Simulation summary

SOGGA predicts that BaAgZn6 (P4/mmm) has a mean atomic volume of 19.6 Å³ per atom.

r2SCAN+rVV10 gives CaLa<sub>2</sub>Se<sub>4</sub> (No. 10) (at 600 K) a phonon thermal conductivity in the a direction inside one 100 nm grain of 1.2 W/(m·K), a b-axis lattice thermal conductivity of a single 100 nm grain of 1.6 W/(m·K) and a κ<sub>L</sub> along c in a single 100 nm grain of 0.92 W/(m·K).

DFT (r2SCAN) gives layered perovskite calcium pyroniobate (No. 4) a ΔE<sub>f</sub> of -3.20 eV atom⁻¹. In the lab, it shows a formation enthalpy of -3346 kJ/mol, or -3.153 eV/atom (298.15 K).

DFT (r2SCAN) predicts that Y<sub>3</sub>W<sub>2</sub>N<sub>6</sub> (No. 139) has a ΔE<sub>f</sub> of -1.26 eV atom⁻¹.